First-principles data

Y4GeTe4 (C2/m)
functional: r2SCAN+rVV10
elastic constant C11: 77.8 GPa
elastic constant C12: 30.5 GPa
elastic constant C13: 19.5 GPa
elastic constant C22: 95.2 GPa
elastic constant C23: 15.6 GPa
elastic constant C33: 104 GPa

RuAl6Ge2 (P-62m)
functional: r²SCAN
elastic constant C11: 171 GPa
elastic constant C12: 81.9 GPa
elastic constant C13: 53.1 GPa
elastic constant C33: 149 GPa
elastic constant C44: 41.0 GPa

InZr6C (R-3)
functional: r²SCAN
elastic constant C15: -15.5 GPa

InPdRhLa (P-3m1)
functional: r²SCAN
elastic constant C11: 132 GPa
elastic constant C12: 71.7 GPa
elastic constant C13: 56.4 GPa
elastic constant C33: 106 GPa
elastic constant C44: 26.5 GPa
elastic constant C14: -5.8 GPa

Ba3Ge4Si2 (C2/m)
functional: r²SCAN
elastic constant C44: 25.4 GPa
elastic constant C55: 29.0 GPa
elastic constant C66: 34.5 GPa
elastic constant C15: 1.2 GPa
elastic constant C25: -4.2 GPa
elastic constant C35: -6.3 GPa

berlinite (aluminum phosphate)
functional: r²SCAN
elastic constant C11: 68.2 GPa
elastic constant C12: 10.7 GPa
elastic constant C13: 13.3 GPa
elastic constant C33: 89.4 GPa
elastic constant C44: 44.0 GPa
elastic constant C14: 13.1 GPa
measured: C11 = 64.9 GPa (experiment quoted from Sidek et al.), C12 = 7.2 GPa (berlinite, 298 K, constant electric field), C13 = 9.6 GPa (berlinite, 298 K, constant electric field), C33 = 87.1 GPa (experiment quoted from Sidek et al.), C44 = 42.9 GPa (berlinite, single crystal, approximately constant field)

W2OF8 (P1)
functional: r2SCAN+U+rVV10
elastic constant C45: 2.3 GPa
elastic constant C46: 2.8 GPa
elastic constant C56: 2.4 GPa

AuTe2Cl (Cmcm)
functional: r2SCAN+rVV10
elastic constant C44: 13.6 GPa
elastic constant C55: 47.4 GPa
elastic constant C66: 6.7 GPa

AuPd2V (Pmmm)
functional: r²SCAN
elastic constant C44: 103 GPa
elastic constant C55: 48.9 GPa
elastic constant C66: 99.6 GPa

In2ZnPd2 (Immm)
functional: r²SCAN
elastic constant C11: 160 GPa
elastic constant C12: 110 GPa
elastic constant C13: 73.2 GPa
elastic constant C22: 168 GPa
elastic constant C23: 75.8 GPa
elastic constant C33: 147 GPa

Nd2(HPO3)3·H2O (P21/c)
functional: r²SCAN
elastic constant C44: 32.3 GPa
elastic constant C55: 32.6 GPa
elastic constant C66: 25.7 GPa
elastic constant C15: 5.2 GPa
elastic constant C25: -6.0 GPa
elastic constant C35: -0.1 GPa

Co3La8 (R-3)
functional: r²SCAN
elastic constant C15: -1.8 GPa

Sc2VMoO6 (R3)
functional: r2SCAN+U
elastic constant C11: 318 GPa
elastic constant C12: 171 GPa
elastic constant C13: 144 GPa
elastic constant C33: 266 GPa
elastic constant C44: 71.3 GPa
elastic constant C14: 0.5 GPa

VNb4MgO12 (P1)
functional: r2SCAN+U
elastic constant C44: 63.9 GPa
elastic constant C55: 62.3 GPa
elastic constant C66: 42.5 GPa
elastic constant C14: 3.8 GPa
elastic constant C15: 5.1 GPa
elastic constant C16: 8.1 GPa

Ga3AuV12 (Pmmm)
functional: r²SCAN
elastic constant C44: 65.5 GPa
elastic constant C55: 66.4 GPa
elastic constant C66: 61.5 GPa

AlAu7 (Fm-3m)
functional: r²SCAN
elastic constant C11: 170 GPa
elastic constant C12: 144 GPa
elastic constant C44: 27.2 GPa

V15TiO24 (P1)
functional: r2SCAN+U
elastic constant C11: 357 GPa
elastic constant C12: 157 GPa
elastic constant C13: 160 GPa
elastic constant C22: 328 GPa
elastic constant C23: 161 GPa
elastic constant C33: 327 GPa

WNb6Ta2 (P-1)
functional: r²SCAN
elastic constant C45: 8.5 GPa
elastic constant C46: -13.7 GPa
elastic constant C56: 0.0 GPa

YAgSi2 (Cmcm)
functional: r²SCAN
elastic constant C44: 57.5 GPa
elastic constant C55: 49.4 GPa
elastic constant C66: 70.4 GPa

CoLi3Na2O4 (Pnnm)
functional: r2SCAN+U
elastic constant C44: 41.0 GPa
elastic constant C55: 58.8 GPa
elastic constant C66: 44.9 GPa

InAl3As4 (P-43m)
functional: r²SCAN
elastic constant C11: 107 GPa
elastic constant C12: 53.2 GPa
elastic constant C44: 51.9 GPa

AgPtB (R-3m)
functional: r²SCAN
elastic constant C11: 167 GPa
elastic constant C12: 68.6 GPa
elastic constant C13: 115 GPa
elastic constant C33: 224 GPa
elastic constant C44: 52.3 GPa
elastic constant C14: 25.7 GPa

Ga2ZnSe2S2 (P1)
functional: r²SCAN
elastic constant C44: 42.4 GPa
elastic constant C55: 41.4 GPa
elastic constant C66: 40.2 GPa
elastic constant C14: 0.1 GPa
elastic constant C15: -0.7 GPa
elastic constant C16: -0.8 GPa

Sc2Rh4InAl (P4/mmm)
functional: r²SCAN
elastic constant C11: 288 GPa
elastic constant C12: 107 GPa
elastic constant C13: 121 GPa
elastic constant C33: 274 GPa
elastic constant C44: 91.9 GPa
elastic constant C66: 88.9 GPa

Pd6Ca5Si6 (Im-3m)
functional: r²SCAN
elastic constant C11: 163 GPa
elastic constant C12: 47.9 GPa
elastic constant C44: 47.3 GPa

BaSr2CoO5 (I4/mcm)
functional: r2SCAN+U
elastic constant C11: 145 GPa
elastic constant C12: 44.5 GPa
elastic constant C13: 62.3 GPa
elastic constant C33: 159 GPa
elastic constant C44: 59.3 GPa
elastic constant C66: 45.6 GPa

Y3Cu2Zn (P4/mmm)
functional: r²SCAN
elastic constant C11: 115 GPa
elastic constant C12: 50.3 GPa
elastic constant C13: 50.9 GPa
elastic constant C33: 111 GPa
elastic constant C44: 38.9 GPa
elastic constant C66: 40.9 GPa

Ga8CuMg2 (P4/mmm)
functional: r²SCAN
elastic constant C11: 92.7 GPa
elastic constant C12: 38.2 GPa
elastic constant C13: 58.1 GPa
elastic constant C33: 79.1 GPa
elastic constant C44: 9.9 GPa
elastic constant C66: 10.6 GPa

C16H20Cl2CuN4O10 (P-1)
functional: r2SCAN+rVV10
elastic constant C24: 5.2 GPa
elastic constant C25: 4.5 GPa
elastic constant C26: 1.9 GPa
elastic constant C34: 1.2 GPa
elastic constant C35: 1.0 GPa
elastic constant C36: -0.5 GPa

Ru2ThGe2 (I4/mmm)
functional: r²SCAN
elastic constant C11: 256 GPa
elastic constant C12: 143 GPa
elastic constant C13: 105 GPa
elastic constant C33: 252 GPa
elastic constant C44: 76.7 GPa
elastic constant C66: 110 GPa

Zn2Ca3As4 (C2/m)
functional: r²SCAN
elastic constant C44: 41.9 GPa
elastic constant C55: 35.7 GPa
elastic constant C66: 25.9 GPa
elastic constant C15: 2.3 GPa
elastic constant C25: -0.2 GPa
elastic constant C35: 10.2 GPa

Fe2Sb3As (Pm)
functional: r²SCAN
elastic constant C11: 167 GPa
elastic constant C12: 70.6 GPa
elastic constant C13: 62.1 GPa
elastic constant C22: 87.5 GPa
elastic constant C23: 28.1 GPa
elastic constant C33: 204 GPa